| Crystal | Symmetry | System | Theory | Mean atomic volume [Å^3/atom] | experimental value |
|---|---|---|---|---|---|
| rhombohedral ordered Ga0.5Al0.5N | R-3m | +1.6% uniaxial strain along [11-20] | PET-OMat-S (machine-learned potential) | 9.2 | - |
| orthorhombic Mg2AsN3 | Cmc21 | - | DFT-PBEsol | 12.0 | - |
| La3Ir0.625Ta0.375O7 | Cmcm | random alloy | DFT-r2SCAN | 14.8 | - |
| rhombohedral CsLuS2 | R-3m | - | r²SCAN50 | 27.7 | - |
| ZrTa2Rh9 | P-3m1 | +2% uniaxial strain along [11-20] | DFT-r2SCAN | 14.8 | - |
| monoclinic Li2ZnSnS2Se2 | C2 | - | DFT-HSE06 | 22.8 | - |
| LaCo2BGe | I4mm | - | DFT-r2SCAN | 15.3 | - |
| tetragonal CuSiP2 | I-42d | - | HSE03 | 17.9 | - |
| Zn0.875Cd0.125GeP2 | I-42d | random solid solution | DFT-r2SCAN | 20.2 | - |
| Ba2NiPtRu2Ge4 | P-4m2 | +2.25% biaxial strain in the (001) plane | DFT-r2SCAN | 21.5 | - |
| orthorhombic MoSnPb | Ima2 | - | r²SCAN+SOC | 21.7 | - |
| monoclinic Ca2Yb(BO3)2 | C2/m | - | DFT-r2SCAN | 11.6 | - |
| monoclinic LaOSe | P21/c | - | DFT-r2SCAN | 22.0 | - |
| monoclinic Mo2OF8 | C2/m | - | r²SCAN+U+rVV10 | 14.8 | - |
| monoclinic Ba2BiSbO6 | - | no spin | r²SCAN+rVV10 | 15.6 | Ba2BiSbO6 (C2/m): volume = 15.54 Å³/atom (diffraction) |
| rhombohedral Pm6US12 | R-3 | - | r²SCAN+rVV10 | 25.6 | - |
| orthorhombic InZrF5 | Imm2 | - | r²SCAN+SOC | 21.4 | - |
| monoclinic Rb2Cu(CO3)2 | C2/m | - | r²SCAN+U | 15.3 | - |
| hexagonal YNiSi | P63/mmc | - | DFT-HSE06 | 18.1 | - |
| Li3Zn2PtO6 | C2/m | - | DFT-r2SCAN | 9.3 | - |
| trigonal Sr3Ti2ReO9 | P-3m1 | - | r²SCAN+U | 12.2 | - |
| rhombohedral perovskite lanthanum aluminum oxide | - | -3% biaxial strain in the (0001) plane | vdW-DF-cx | 10.4 | unstrained LaAlO3 (R-3c): volume = 10.85 Å³/atom (diffraction) |
| rhombohedral Y2PdSe | R-3m | - | r²SCAN+rVV10 | 24.1 | - |
| rhombohedral PtAuAg2 | R-3m | +2.4% uniaxial strain along [0001] | DFT-r2SCAN | 16.9 | - |